First-principles data

PBEsol+DMFT run on cubic Ti4Nb4Mo4CoCu3 (P-43m, #215) finished: γ_el = 59.81 mJ/(mol K²)
PBEsol+DMFT run on cubic intermetallic ScLaNi4 (F-43m, #216) finished: γ_el = 5.562 mJ/(mol K²)
PBEsol+DMFT run on orthorhombic intermetallic MoRu4Co3 (Cmm2, #35), pressurized to 4.5 GPa finished: γ_el = 35.208 mJ/(mol K²)
PBEsol+DMFT run on monoclinic intermetallic TiNbCo16 (C2/m, #12) finished: γ_el = 207.7 mJ/(mol K²)
PBEsol+DMFT run on hexagonal titanium(IV) selenide (TiSe2) (P6_3mc, #186), under biaxial strain of -3% in the (0001) plane, other dimensions fixed finished: γ_el = 2.838 mJ/(mol K²)
PBEsol+DMFT run on tetragonal Pd5Au2Te (palladium gold telluride) (I4/mmm, #139), (100) surface, film thickness 4.1 Å finished: γ_el = 8.624 mJ/(mol K²)
PBEsol+DMFT run on rhombohedral Zr3VSe8 (zirconium vanadium selenide) (R-3m, #166), sheet, 2 monolayers finished: γ_el = 40.22 mJ/(mol K²)
PBEsol+DMFT run on tetragonal iron disilicide (FeSi2) (P4/mmm, #123) finished: γ_el = 2.454 mJ/(mol K²)
PBEsol+DMFT run on orthorhombic intermetallic HfCoZnIn (Imm2, #44) finished: γ_el = 3.192 mJ/(mol K²)
PBEsol+DMFT run on tetragonal intermetallic Pt4CoAl5 (P4/mmm, #123) finished: γ_el = 16.13 mJ/(mol K²)
PBEsol+DMFT run on tetragonal ordered Mo2Si0.5Ge0.5 (I422, #97) finished: γ_el = 7.611 mJ/(mol K²)
PBEsol+DMFT run on elemental ruthenium (Ru) finished: γ_el = 2.181 mJ/(mol K²) [observed: Sommerfeld coefficient 2.8 mJ/(mol K²) (A3)]
PBEsol+DMFT run on IrCo (Pm-3m), on the lattice of IrAl finished: γ_el = 33.42 mJ/(mol K²)
PBEsol+DMFT run on tetragonal LaNi2Ge2 (lanthanum nickel germanide) (I4/mmm, #139) finished: γ_el = 9.635 mJ/(mol K²) [observed: Sommerfeld coefficient 12.4 mJ/(mol K²) (from 2.93 to 6.41 K, from the heat capacity, on a polycrystal)]
PBEsol+DMFT run on tetragonal NiZrGeAs (P4/nmm, #129), pressurized to 2 GPa finished: γ_el = 8.644 mJ/(mol K²)
PBEsol+DMFT run on Co, (0001) film, about 10 Å thick, with Rh for the outermost Co finished: γ_el = 9.100 mJ/(mol K²)
PBEsol+DMFT run on molybdenum(IV) telluride (MoTe2), sheet finished: γ_el = 1.719 mJ/(mol K²)
PBEsol+DMFT run on Fe3CuO (Pm-3m) finished: γ_el = 213.50 mJ/(mol K²)
PBEsol+DMFT run on trigonal intermetallic Ag5RhPt2 (P3m1, #156) finished: γ_el = 17.848 mJ/(mol K²)
PBEsol+DMFT run on tetragonal intermetallic ZrCoNi2Al4 (P4/mmm, #123), using the TiCoNi2Al4 cell parameters finished: γ_el = 11.472 mJ/(mol K²)
PBEsol+DMFT run on hexagonal intermetallic Ti2Ga (P-62m, #189) finished: γ_el = 5.952 mJ/(mol K²)
PBEsol+DMFT run on orthorhombic Hf2MoSi6 (hafnium molybdenum silicide) (C222, #21) finished: γ_el = 5.364 mJ/(mol K²)
PBEsol+DMFT run on cubic perovskite CaVO3 finished: γ_el = 6.975 mJ/(mol K²) [observed: CaVO3 (Pnma): Sommerfeld coefficient 9.25 mJ/(mol K²) (below 20 K, by heat-pulse calorimetry, on a polycrystal)]
PBEsol+DMFT run on HfVMo2N4 (P3m1) finished: γ_el = 15.752 mJ/(mol K²)